Computed values

formula  symmetry  case  theory  volume [A^3/atom]  lab value
Ba2SiO4  Pnma  -  r2SCAN meta-GGA  19  volume = 15.84 Å³/atom (diffraction)
Fe₄Al₃  I4/mmm  -  r2SCAN meta-GGA  13  -
CdMgTe2  P4/mmm  -  SevenNet-l3i5 (machine-learned potential)  28  -
YAu₂Zn  Pnma  -  r2SCAN meta-GGA  20  -
MnPd₄CuGa₂  P4/mmm  -  r2SCAN meta-GGA  14  -
Tl₃Bi₃TiS₈  R3̄m  -  r2SCAN+rVV10  27  -
SrYF₅  C2/m  -  PET-MAD-S 1.6 (machine-learned potential)  20  -
As₂SO₂  P1  P1 order with 56% unlike pairs  r2SCAN+D3(BJ)  20  -
Hg₂SSe  Pmn2₁  -  PET-OMat-S (machine-learned potential)  29  -
MgZrMn₂Ge₂  P4mm  -  r2SCAN meta-GGA  17  -
Cd₅MgSTe₅  Pmm2  -  HSE06 hybrid DFT  33  -
LaCo₂GeSi  I4mm  -  r2SCAN meta-GGA  17  -
SmAg₂Ge₂  I4/mmm  -  r2SCAN meta-GGA  20  -
AlRe₃O₁₂  R3  -  r2SCANh  17  -
ScCuB  Cmcm  -  r2SCAN meta-GGA  12  -
MgSnSi₂O₆  C2/c  -  r2SCAN meta-GGA  13  -